Computed values

1. cubic SnMg6O8 in Fm-3m, Co replacing Sn: r²SCAN with HSE06 band edges (remark: The perfect crystal gains by a distortion that a defect or a carrier set off in another calculation, so it is probably unstable at 0 K, and these numbers are for the undistorted form; Its formation energy is below zero at every Fermi level, so either the crystal takes up this defect in bulk, or a competing phase that would limit it isn't listed) full width at half maximum of the emission band at 300 K for electron capture at charge 0 0.64 eV
2. orthorhombic In2Zn2Ti3 in Cmmm: DFT-r2SCAN Ti-3d N(EF) per eV per Ti atom 0.90, Zn-3d N(EF) per eV per Zn atom 0.016, In-5s N(EF) per eV per In atom 0.008, In-5p N(EF) per eV per In atom 0.12
3. tetragonal BaO2 in I4/mmm: DFT-HSE06 cell volume per atom 16.5 A^3/atom; vs observed: volume = 16.52 Å³/atom (diffraction)
4. tetragonal WTiK2N4 in I-4: DFT-r2SCAN harmonic mean of the directional hole effective masses 0.896 m0
5. tetragonal Al2GeSe in I-42d: DFT-PBEsol harmonic mean of the directional hole effective masses 0.521 m0, isotropic shear modulus μ (Hill approximation) 30.44 GPa, Young's modulus (Voigt–Reuss–Hill average) 78.19 GPa, C11 85.64 GPa, C12 49.09 GPa
6. rhombohedral K2CdTe2O6 in R-3m: DFT-r2SCAN energy separation between the two highest valence bands 0.08 eV
7. hexagonal BaLiP in P6_3/mmc: DFT-HSE06 calculated minimum direct energy gap 1.705 eV
8. triclinic C7H7NO3S in P-1: r²SCAN+rVV10 n(N 2p) per atom summed over filled states 1.8, mean energy of the filled nitrogen 2p states measured from the valence band edge -8.29 eV, n(S 3p) per atom summed over filled states 2.7, mean energy of the filled sulfur 3p states measured from the valence band edge -4.70 eV
9. Zr2IrSi2 in P4/mbm: DFT-r2SCAN absorption cross section per particle volume (C_abs/V) for a small sphere immersed in water, 400 to 700 nm 9.3 μm²/μm³, absorption cross section per particle volume (C_abs/V) for a small sphere immersed in water, 700 to 1350 nm 3.0 μm²/μm³
10. orthorhombic ZrY2N2 in Immm: DFT-r2SCAN ρ(300 K) for 8 nm × 8 nm wire (r2SCAN, SOC-corrected where applicable) 45.8 uOhm cm, Drude momentum relaxation time of electrons at 300 K in r2SCAN, with any spin-orbit coupling correction included 7.5 fs, electron-phonon resistivity at 77 K in the Ziman approximation 3.67 uOhm cm, Drude plasma energy at the r2SCAN level, with any correction for the spin-orbit interaction 4.12 eV, phonon-limited TCR at 300 K (r2SCAN, including any SOC correction) 0.418 % per K, resistivity along the most resistive direction divided by that along the least resistive (r²SCAN, any spin-orbit correction included) 1.29
11. Pm-3n W(110) on Pm-3m Ca3SnO(110): r²SCAN+rVV10 shortest nearest-neighbour distance across the interface 2.18 Å, interface dipole potential step ΔV 2.72 eV
12. a-Hf0.88Zr0.12O2: r²SCAN+rVV10 (remark: a learned potential made the glass) mass density (ρ) 9.065 g/cm^3, elastic modulus 150.869 GPa, cation coordination number (mean) 6.455, average bond length 2.112 Å, E_form -3.721 eV atom⁻¹
13. monoclinic Fe2TlCl6 in C2: r²SCAN+U+rVV10 shifted to the HSE06 gap refractive index n at 39° from [100] (λ = 589 nm) 1.93, refractive index (589 nm, 46° from c) 1.97, real part of the refractive index for E ∥ b at 589 nm 2.02
14. tetragonal Ca4Zn2N2BiSb in P4/mmm, +4.5% [001]/[110] shear strain: DFT-r2SCAN N(E) within ~0.2 eV of EF 0.092 states/eV per atom, energy difference ΔE with respect to the unstrained lattice 7.795 meV atom⁻¹, stress in shear 2.707 GPa
15. cubic HfMo2(111)/cubic Au(111): r²SCAN+rVV10 W_sep 4.14 J m⁻², shortest nearest-neighbour distance across the interface 2.66 Å, CPD -0.38 eV
16. tetragonal ZnRh2LaSi in P4/nmm: DFT-r2SCAN ⟨ε2^inter⟩ (800–2500 nm) 33
17. hexagonal InPd2Sr in P6_3/mmc, (10-12) surface: DFT-r2SCAN work function 3.47 eV
18. orthorhombic ReSr2O3N in Cmcm: DFT-HSE06 maximum absolute local magnetic moment on Re (atomic-sphere integration) 0.25 μ_B
19. rhombohedral Pt3Sc2Mg2 in R-3m, (10-11) surface, film thickness 11.6 Å: DFT-HSE06 work function 2.94 eV
20. monoclinic B3AsO6 in C2/c: DFT-HSE06 calculated lowest direct bandgap 6.01 eV, calculated Eg (with SOC) 5.70 eV
21. a-In0.4O0.6, Mo replacing In, arithmetic mean over sites: DFT-r2SCAN (remark: the same calculation in HSE06 failed its lab check; a learned potential made the glass; only 1 of 6 sites gave a value) trap level Et − Ev (2+/+) 1.80 eV
22. monoclinic Mn3MgCuO8 in C2/m: r²SCAN+U calculated lowest direct bandgap 1.14 eV
23. monoclinic NiZr2GeSi in C2/m, (001) biaxial strain, ε = +2.4%: HISS N(E) within ~0.2 eV of EF 0.358 states/eV per atom
24. monoclinic Cr2K2O7 in C2/c: DFT-r2SCAN lattice vibrational free energy at 50 K 69 meV atom⁻¹, lattice vibrational free energy at 100 K 65 meV atom⁻¹, lattice vibrational free energy at 200 K 51 meV atom⁻¹, lattice vibrational free energy at 298 K 28 meV atom⁻¹, lattice vibrational free energy at 600 K -77 meV atom⁻¹, lattice vibrational free energy at 1000 K -269 meV atom⁻¹
25. AlAsTe in P213: DFT-r2SCAN bulk modulus 68 GPa
26. SrMg2O3 in Immm, at 300 K: DFT-r2SCAN 50% thermal conductivity accumulation frequency 104 1/cm, 90% thermal conductivity accumulation frequency 403 1/cm
27. orthorhombic ZrMnAuS4 in Imma: DFT-PBEsol calculated bandgap 0.00 eV
28. rhombohedral Mn3NiCu2O8 in R-3m, at T = 300 K: r²SCAN+U κL 5.3 W/m·K, isotopically pure lattice thermal conductivity 5.4 W/m·K, lattice thermal conductivity at a crystallite size of 100 nm 3.8 W/m·K, thermal diffusivity of the lattice 1.7 mm²/s, constant-volume heat capacity 3.16 MJ/(m³ K), heat-capacity-weighted anharmonic phonon linewidth as a percentage of frequency 2.7
29. orthorhombic MnMg4Se2Te3 in Imm2: HISS (remark: not the ground state) CBM effective mass 0.20 m0
30. orthorhombic AlGaN2 in Pmn2_1: r²SCAN+rVV10 calculated bandgap 3.23 eV
31. hexagonal InRuY in P-62m: DFT-r2SCAN ε2^inter(3 eV) 12, ε2^inter(5 eV) 5.5
32. orthorhombic Fe10Mo2Y in Immm: DFT-r2SCAN saturation magnetic polarisation Js 1.52 T, P(EF) -28 %; vs observed: Fe10Mo2Y (ThMn12 type, I4/mmm): saturation moment per atom = 1 μB (4.2 K)